{"formula": "orthorhombic Cs2VI2Cl4", "sg": "Immm", "xc": "r2SCAN+U+rVV10", "N_v at 300 K [cm^-3]": 8.1e+19, "ΔE to next VB (same spin) [eV]": 0.00, "absolute VBM↑–VBM↓ separation [eV]": 0.00}
{"formula": "Sr2Bi2O2Se3", "sg": "C2/m", "case": "at 300 K", "xc": "r²SCAN", "lattice thermal conductivity κ_L of an individual 100 nm crystallite along the a axis [W/m-K]": 0.73, "intragranular κ_lat along the b axis (grain size 100 nm) [W/m-K]": 2.1, "κ_L ∥ c (within one 100 nm grain) [W/m-K]": 0.70}
{"formula": "orthorhombic VCr3Mn4", "sg": "Pmmm", "xc": "r²SCAN", "avg. spin mag. moment per V (own + induced) [μ_B]": 2.43}
{"formula": "monoclinic Sm2(CN2)3", "sg": "C2/m", "xc": "r²SCAN", "Fröhlich α (electrons)": 2.71, "electron polaron binding energy [meV]": 146, "polaronic electron mass [m_e]": 1.7, "hole Fröhlich parameter α_h": 4.14, "hole polaron binding energy [meV]": 227, "effective LO phonon energy ħω_LO [meV]": 54}
{"formula": "β-Ga2Se3", "sg": "Cc", "case": "electron carriers", "xc": "r2SCAN + SOC", "peak relaxation-time-normalized power factor at 300 K with S at least 100 μV K⁻¹ in absolute value [×10¹⁰ W/(m K² s)]": 1.7, "peak relaxation-time-normalized power factor at 600 K with S at least 100 μV K⁻¹ in absolute value [×10¹⁰ W/(m K² s)]": 19}
{"formula": "stannite-type Cu2CdSiTe4", "case": "P substitutional on Si (P_Si)", "xc": "r2SCAN+rVV10 with HSE06 band edges", "300 K emission peak width (FWHM) for capture of a CBM electron by the +1 charge state [eV]": 0.19}
{"formula": "ThPdIn", "sg": "P-62m", "xc": "r²SCAN", "hyperbolic window width [eV]": 0.00, "⟨ε_2^inter⟩ (800–2500 nm)": 37}
{"formula": "LaMnGa3", "sg": "Pm-3m", "case": "j: 0.82, double counting: fixed, bands: pbesol, kelvin: 600", "xc": "PBEsol+DMFT at 600 K with J = 0.82 eV and a fixed double counting", "magnetic-ion PDOS normalized to the total DOS at the poorer DMFT gap edge (0 when the gap is absent or determined by a wide band) [%]": 0.00}
{"formula": "K2Zn(H2P2O7)2·2H2O", "sg": "P-1, triclinic", "case": "Zn antisite on the K site", "xc": "r2SCAN with HSE06 band edges", "(+/0) level relative to the valence band maximum [eV]": 4.24, "(+/0) level's depth below the conduction band minimum [eV]": 2.89, "(0/−) level relative to the valence band maximum [eV]": 4.79, "(0/−) level's depth below the conduction band minimum [eV]": 2.34}
{"formula": "Sr4SeS3", "sg": "P4/mmm", "xc": "r2SCAN+rVV10", "phonon free energy at 50 K [meV/atom]": 28, "phonon free energy at 100 K [meV/atom]": 24, "phonon free energy at 200 K [meV/atom]": 3, "phonon free energy at 298 K [meV/atom]": -28, "phonon free energy at 600 K [meV/atom]": -168, "phonon free energy at 1000 K [meV/atom]": -413}
{"formula": "hexagonal SrRh6B4", "sg": "P6/mmm", "xc": "r²SCAN", "plasma frequency ω_p [eV]": 4.58, "rms electron group velocity at E_F [×10⁵ m/s]": 6.69, "ρ_0λ product [×10⁻¹⁶ Ω m²]": 16.3, "minimum plasma energy ħω_p [eV]": 3.62, "highest plasma frequency ω_p in any direction [eV]": 6.06, "ρλ product along the best axis [×10⁻¹⁶ Ω m²]": 9.91}
{"formula": "trigonal UBi2O6", "sg": "P-3m1", "case": "under biaxial strain of +2% in the (0001) plane", "xc": "HISS", "calculated E_g [eV]": 3.3}
{"formula": "rhombohedral La2MnAl3", "sg": "R-3m", "xc": "r²SCAN", "absorption cross section per unit volume of a small sphere in water from 400 to 700 nm [μm²/μm³]": 15, "absorption cross section per unit volume of a small sphere in water from 700 to 1350 nm [μm²/μm³]": 3.9}
{"formula": "triclinic C6H7FO3", "sg": "P1", "case": "at 1 GPa", "xc": "HSE06+D3", "remark": "doubtful", "directional harmonic mean hole mass ⟨1/m_h*⟩⁻¹ [m_e]": 6.899}
{"formula": "trigonal PbRuTeO6", "sg": "P312", "case": "neutral Pb self-interstitial (Pb_i), 27 atoms per supercell", "xc": "HSE06", "calculated largest energy gap near the Fermi level [eV]": 1.077, "calculated energy of the lowest unoccupied state relative to the highest occupied state [eV]": 1.077, "net spin magnetic moment per cell [μ_B]": 4, "maximum site-projected spin moment [μ_B]": 1.478}
{"formula": "tetragonal ordered PbS0.6Te0.4", "sg": "I-4m2", "xc": "LAK", "calculated E_g [eV]": 0.6}
{"formula": "hexagonal NbB2", "xc": "optPBE-vdW", "mean density of states in a window of roughly ±0.4 eV centred on E_F [states/eV per atom]": 0.349}
{"formula": "monolayer InOBr stacked on monolayer CdI2", "xc": "r2SCAN+rVV10", "binding energy per unit area [meV Å⁻²]": 8.90, "interlayer spacing [Å]": 3.65, "interface dipole [eV]": 0.00416}
{"formula": "tetragonal MgZrTi2N", "sg": "P4/mmm", "xc": "r²SCAN", "V_zz(N) [×10²¹ V/m²]": 0.59, "η of the EFG at N": 0.00, "absolute value of the nuclear quadrupole coupling constant of nitrogen [MHz]": 0.291, "highest ν_NQR(N) [MHz]": 0.219}
{"formula": "triclinic C14H14Sn", "sg": "P-1", "xc": "r2SCAN+rVV10", "m_e* (DOS) [m_e]": 6.2, "effective density of states at the conduction band edge at 300 K [cm^-3]": 3.9e+20, "CB1–CB2 separation [eV]": 0.03, "hole effective mass [m_e]": 3.4, "hole DOS effective mass [m_e]": 3.2, "N_v at 300 K [cm^-3]": 1.4e+20}
{"formula": "tetragonal LaZn2Al2", "sg": "I4/mmm", "xc": "r²SCAN", "ρλ product along the least favorable axis [×10⁻¹⁶ Ω m²]": 16.6}
{"formula": "monoclinic Sc6C2NS3", "sg": "C2/m", "xc": "r²SCAN", "CIELAB lightness L*": 65, "a* coordinate in CIELAB color space": -4, "CIELAB b*": 2, "CIELAB chroma C*": 5}
{"formula": "monoclinic PbTi2O6", "sg": "C2/m", "case": "Ti vacancy (V_Ti)", "xc": "HSE06", "(+/−) level relative to the valence band maximum [eV]": 1.43, "(+/−) level's depth below the conduction band minimum [eV]": 0.79, "(−/2−) level relative to the valence band maximum [eV]": 2.13, "(−/2−) level's depth below the conduction band minimum [eV]": 0.09}
{"formula": "Cd3Hg3SSe5", "sg": "P3m1", "xc": "GGA-PBEsol", "lowest optical-branch frequency at the BZ center (negative for an imaginary mode) [1/cm]": 15.48}
{"formula": "Sc4Se3S2", "sg": "C2/m", "case": "(001) surface, ending in S over Sc", "xc": "r²SCAN", "γ_surf [J m-2]": 0.6}
{"formula": "InGaSb (25% In)/In0.1875Ga0.8125As0.4375Sb0.5625 interface, (001) orientation, at the in-plane lattice constant of InAs", "xc": "HSE06 + SOC", "CBO (In0.1875Ga0.8125As0.4375Sb0.5625 − In0.25Ga0.75Sb) [eV]": -0.343, "VBO (In0.25Ga0.75Sb − In0.1875Ga0.8125As0.4375Sb0.5625) [eV]": 0.223, "calculated E_g(In0.25Ga0.75Sb) [eV]": 0.411, "calculated E_g(In0.1875Ga0.8125As0.4375Sb0.5625) [eV]": 0.291}
{"formula": "Al2.5Co1.5C3", "sg": "R-3m", "case": "random solid solution", "xc": "r²SCAN", "remark": "One of its two starts of the spins gave no result, and may have been far lower, so its energies are only upper limits", "ΔE_f [eV per atom]": 0.2}
{"formula": "URh2Si2", "sg": "I4/mmm", "xc": "r²SCAN", "atomic volume [Å^3/atom]": 16, "measured": "volume 16.10 Å³/atom (diffraction)"}
{"formula": "rhombohedral SbSiSe3", "sg": "R-3", "case": "T/K = 300", "xc": "r2SCAN+rVV10", "frequency below which phonons contribute 50% of κ_L in 100 nm grains [1/cm]": 35, "frequency below which phonons contribute 90% of κ_L in 100 nm grains [1/cm]": 91}
{"formula": "triclinic CsPuGeSe4", "sg": "P-1", "xc": "r2SCAN+rVV10", "centroid of the occupied Ge 4s PDOS (E_VBM = 0) [eV]": -9.91, "per-atom electron population of the occupied Ge(4p) states": 2.3, "per-atom electron population of the occupied Se(4p) states": 4.5, "centroid of the occupied Se 4p PDOS (E_VBM = 0) [eV]": -2.45}
{"formula": "PbGe5", "sg": "P-4m2", "xc": "r²SCAN", "ΔE_f [eV per atom]": 0.1}
{"formula": "tetragonal YMnBi2", "sg": "P4/nmm", "xc": "r²SCAN", "magnetic moment [μB/atom]": 0.0}